Calculated properties

Compound	Space group	Case	Theory	Result	experiment
RbDy2CuSe4	No. 63	-	PBEsol, harmonic, at constant volume	harmonic lattice specific heat at 298 K computed with the PBEsol functional 192.8 J/(mol K)	-
Co2NiBe2B	No. 164	-	r2SCAN, harmonic	phonon entropy at 298 K calculated with r2SCAN 98.4 J/(mol K); r2SCAN minimum phonon frequency ω_min over cell-doubling modes (< 0 if imaginary) 160 1/cm; frequency of the top phonon branch at Γ at the r2SCAN level, ignoring LO-TO splitting 556 1/cm; mode-averaged phonon frequency ω_avg from the r2SCAN meta-GGA 367 1/cm; r2SCAN zero-point vibrational energy 68.3 meV/atom; most negative vibrational frequency with the r2SCAN meta-GGA (0 if all frequencies are real) 0 1/cm	-
zincblende aluminium arsenide (AlAs)	-	-	DFT (PBEsol)	linear CTE α_avg (300 K) 3.906 ppm/°C; thermodynamic Grüneisen parameter γth at 300 K 0.530; CP(T = 300 K) 44.24 J/(mol K); entropy (298.15 K) 55.32 J/(mol K)	linear thermal expansion coefficient 5.2 10⁻⁶/K (300 K), Grüneisen parameter 0.66 (high-temperature value, thermal expansion), heat capacity 46 J/(mol K) (single crystal), standard entropy 60.2 J/(mol K) (cubic, 298 K)
BeZn2S3	No. 156	-	PET-OMAD-S (machine-learned potential)	entropy (298.15 K) 149.52 J/(mol K)	-
scheelite calcium wolframate (CaWO4)	-	-	r2SCAN, quasi-harmonic to first order, at constant pressure	heat capacity at constant pressure at 300 K (r2SCAN) 114.0 J/(mol K)	heat capacity 116 J/(mol K) (scheelite, 292 to 323 K)
Cd2TiSnO6	No. 146	-	DFT (PBEsol)	relative permittivity εr (electronic contribution, averaged over directions) 5.420; linear CTE α_avg (300 K) 7.835 ppm/°C; thermodynamic Grüneisen parameter γth at 300 K 1.301; CP(T = 300 K) 201.0 J/(mol K); entropy (298.15 K) 215.9 J/(mol K); orientationally averaged refractive index in the long-wavelength limit 2.328	-
Ti3N2H	No. 160	-	a learned potential, harmonic, at constant volume, on a structure that the potential relaxed and DFT didn't	harmonic heat capacity at 298 K by a learned potential 93.6 J/(mol K)	-
orthorhombic CoTe2	Pnnm	-	PBEsol+DMFT at 600 K with a fixed double counting, paramagnetic	paramagnetic DMFT band gap 0.0 eV; DMFT mass enhancement 1.8; γ per formula unit (DMFT) 13.0 mJ/(mol K²); maximum DMFT instantaneous local moment √⟨m_z²⟩ 1.44 μ_B; largest dynamically screened local magnetic moment along a single axis in the paramagnetic phase (DMFT) 0.5 μ_B	band gap 0 eV (a metal, no gap), Sommerfeld coefficient 12.45 mJ/(mol K²) (below 7 K, from the heat capacity, on a single crystal)
ordered Ba0.5Sr0.5	No. 221	-	PET-OMAD-S (machine-learned potential)	linear CTE α_avg (300 K) -9.455 ppm/°C; thermodynamic Grüneisen parameter γth at 300 K -0.379; CP(T = 300 K) 24.83 J/(mol K); entropy (298.15 K) 58.78 J/(mol K)	-
CsCuS	No. 63	element: Cu	r2SCAN, harmonic	upper edge divided by lower edge of the lowest-frequency gap in the r2SCAN phonon spectrum (set to 1 without a gap) 1.49; r2SCAN zero-point vibrational energy 25.4 meV/atom; phonon entropy at 298 K calculated with r2SCAN 134.1 J/(mol K); copper phonon band centre ωav (r2SCAN) 145 1/cm; mean force constant of Cu (r2SCAN) 127 N/m; square root of the one-axis MSD of copper atoms at 0 K calculated with the r²SCAN functional 0.0546 Å	-
dilithium peroxide (Li2O2)	No. 187	-	r2SCAN, harmonic, at constant volume	harmonic heat capacity at 298 K by r2SCAN 72.8 J/(mol K)	Li2O2 (P63/mmc): heat capacity 70.6 J/(mol K) (298 K)
GaB2P3	No. 156	-	DFT (PBEsol)	lowest zone-center optical phonon frequency (negative if imaginary) 103.8 1/cm; linear CTE α_avg (300 K) 3.452 ppm/°C; α⊥c(300 K) 3.529 ppm/°C; linear thermal expansion coefficient parallel to the c axis at 300 K 3.300 ppm/°C; thermodynamic Grüneisen parameter γth at 300 K 0.625; CP(T = 300 K) 107.16 J/(mol K)	-
CsCl-type MgRh	No. 221	-	PBEsol, quasi-harmonic to first order, at constant pressure, with the electrons' part, if any	PBEsol specific heat at constant pressure at 300 K 47.4 J/(mol K)	-
half-Heusler HfNiSn	F-43m	-	PET-OMAD-S (machine-learned potential)	linear CTE α_avg (300 K) 8.396 ppm/°C; thermodynamic Grüneisen parameter γth at 300 K 1.464; CP(T = 300 K) 71.70 J/(mol K); entropy (298.15 K) 101.76 J/(mol K)	-
zinc-blende InAs	F-43m	-	DFT (PBE)	linear CTE α_avg (300 K) 6.487 ppm/°C; thermodynamic Grüneisen parameter γth at 300 K 0.706; CP(T = 300 K) 47.96 J/(mol K); entropy (298.15 K) 79.92 J/(mol K)	linear thermal expansion coefficient 5.19 10⁻⁶/K (zincblende), Grüneisen parameter 0.57 (high-temperature value, thermal expansion), heat capacity 47.78 J/(mol K) (cubic), standard entropy 75.7 J/(mol K) (single crystal, 298 K)
AlB3N4	No. 8	-	DFT (PBEsol)	linear CTE α_avg (300 K) 2.569 ppm/°C; thermodynamic Grüneisen parameter γth at 300 K 0.914; CP(T = 300 K) 87.92 J/(mol K); entropy (298.15 K) 46.192 J/(mol K)	-